First-principles data

Experiment gives MnO2 (rutile, P42/mnm) an ordered moment of 2.34 μB (for Mn, neutron scattering). r2SCAN+U predicts that MnO2 in I41/amd has a maximum magnetic moment on an individual atom of 2.54 Bohr magnetons, a magnetic polarization J of 0.00 T and a magnetic energy difference ΔE = E$_{other}$ − E$_{FM}$ (lowest-energy other order) of -26.6 meV per magnetic atom.

r2SCAN predicts that B3 Cr1 Se6 in P6$_3$/m has a maximum magnetic moment on an individual atom of 2.99 Bohr magnetons, a magnetic polarization J of 0.15 T and a magnetic energy difference ΔE = E$_{other}$ − E$_{FM}$ (lowest-energy other order) of 1 meV per magnetic atom.

r2SCAN predicts that SrFe2O4 in Cmc21 has a maximum magnetic moment on an individual atom of 3.48 Bohr magnetons, a magnetic polarization J of 0.00 T and a magnetic energy difference ΔE = E$_{other}$ − E$_{FM}$ (lowest-energy other order) of -446 meV per magnetic atom.

r2SCAN gives Ce2GdSi6 in P6/mmm a maximum magnetic moment on an individual atom of 7.08 Bohr magnetons, a magnetic polarization J of 0.00 T, an absolute value of the spin polarization at E$_F$ of 0.0 % and a magnetic energy difference ΔE = E$_{other}$ − E$_{FM}$ (lowest-energy other order) of -6 meV per magnetic atom.

r2SCAN+U predicts that H2 Mn1 Ni1 O4 in P2$_1$ has a maximum magnetic moment on an individual atom of 2.55 Bohr magnetons, a magnetic polarization J of 0.00 T and a magnetic energy difference ΔE = E$_{other}$ − E$_{FM}$ (lowest-energy other order) of -10 meV per magnetic atom.

r2SCAN gives Ga1 Mn2 Ti1 in Fm-3m a maximum magnetic moment on an individual atom of 3.21 Bohr magnetons, a magnetic polarization J of 0.98 T and an absolute value of the spin polarization at E$_F$ of 26 %.

PBE gives ScFe2Si2 in I4/mmm a maximum magnetic moment on an individual atom of 0.77 Bohr magnetons, a magnetic polarization J of 0.00 T, an absolute value of the spin polarization at E$_F$ of 0.0 % and a magnetic energy difference ΔE = E$_{other}$ − E$_{FM}$ (lowest-energy other order) of -9 meV per magnetic atom.

As measured, NaMnP (P4/nmm) has an ordered moment of 3.65 μB (PbFCl type, for Mn, extrapolated to 0 K). r2SCAN predicts that NaMnP in P4/nmm has a maximum magnetic moment on an individual atom of 3.76 Bohr magnetons, a magnetic polarization J of 0.00 T and a magnetic energy difference ΔE = E$_{other}$ − E$_{FM}$ (lowest-energy other order) of -717 meV per magnetic atom.

PBE predicts that Cd1 Cu1 F4 in I4/mcm has a maximum magnetic moment on an individual atom of 0.70 Bohr magnetons, a magnetic polarization J of 0.00 T and a magnetic energy difference ΔE = E$_{other}$ − E$_{FM}$ (lowest-energy other order) of -3 meV per magnetic atom.

r2SCAN gives Bi4 Co1 Cu1 O8 in P2/c (remark: the magnetic order is undecided) a maximum magnetic moment on an individual atom of 0.92 Bohr magnetons, a magnetic polarization J of 0.00 T and a magnetic energy difference ΔE = E$_{other}$ − E$_{FM}$ (lowest-energy other order) of 0.0 meV per magnetic atom.

r2SCAN gives UW2C2 in P-3m1 (remark: the magnetic order is undecided) a maximum magnetic moment on an individual atom of 1.04 Bohr magnetons, a magnetic polarization J of 0.00 T, an absolute value of the spin polarization at E$_F$ of 0.0 % and a magnetic energy difference ΔE = E$_{other}$ − E$_{FM}$ (lowest-energy other order) of -1 meV per magnetic atom.

r2SCAN predicts that B1 Pt4 Rh4 in I4/mmm has a maximum magnetic moment on an individual atom of 0.75 Bohr magnetons, a magnetic polarization J of 0.48 T, an absolute value of the spin polarization at E$_F$ of 28 % and a magnetic energy difference ΔE = E$_{other}$ − E$_{FM}$ (lowest-energy other order) of 17.5 meV per magnetic atom.